First-principles data

r2SCAN+rVV10 gives a P6$_{3}$/mmc Hf(10-11)/P2$_{1}$/c As$_{2}$Se$_{3}$(010) stack (remark: this method failed a lab check: work of separation) an interface separation energy of 3.22 J/m². r2SCAN+U shifted to the HSE06 gap gives V$_{2}$MnTeO$_{7}$ (P-1, no. 2) a refractive index n (λ → ∞) of 2.13, an ε$_{∞}$ of 4.53, a RI at 589 nm of 2.23, a long-wavelength Δn of 0.169, an optical anisotropy Δn (589 nm) of 0.232 and a constringence of 12. DFT (r2SCAN) predicts that the ruthenium iridium fluoride RuIrF$_{6}$ (P312, no. 149) (at 300 K) has a κ$_{L}$ along a in a single 100 nm grain of 5.3 W/m·K, a b-axis κ$_{ph}$ within one 100 nm crystallite of 5.3 W/m·K and a single-grain lattice thermal conductivity κ$_{l}$ (c axis, 100 nm grain) of 8.8 W/m·K. DFT (r2SCAN) predicts that NiZn6 (Cmcm) (remark: metallic, and in good metals electrons carry most of the heat) has a B/G of 2.30, a longitudinal wave velocity of 4.53 km/s, a transverse sound velocity of 2.38 km/s, a Debye-averaged speed of sound of 2.66 km/s, a Θ$_{D}$ of 330 K and a glass limit of κ$_{lat}$ of 0.90 W/m·K. DFT (r2SCAN) gives Ca$_{2}$P$_{2}$O$_{7}$·2H$_{2}$O (P-1, no. 2) a B/G of 1.72, a longitudinal wave velocity of 5.88 km/s, a transverse sound velocity of 3.36 km/s, a Debye-averaged speed of sound of 3.74 km/s, a Θ$_{D}$ of 500 K and a glass limit of κ$_{lat}$ of 1.4 W/m·K. DFT (r2SCAN) gives Gd2Mo3O12 (C2/c) (remark: the magnetic order is undecided) a magnetic moment of 0.8 μ_B/atom. r2SCAN+rVV10 and r2SCAN predicts that SrGa2Te4 (I422) has a largest longitudinal piezoelectric stress constant of 0.00 C/m², a largest longitudinal piezoelectric modulus d of 0.0 pC/N, a highest shear-mode piezoelectric charge coefficient of 4.4 pC/N, a hydrostatic charge coefficient d$_{h}$ (absolute value) of 0.0 pC/N, a largest longitudinal open-circuit electric field per unit uniaxial stress of 0.0 mV m/N and a (k_t²)_max of 0.0 %. BKS (force field) predicts that SiO2 (Ia-3d) has a cell volume per atom of 18 Å³/atom. Experimentally, SiO2 (P3221) has a volume of 12.55 Å³/atom (diffraction).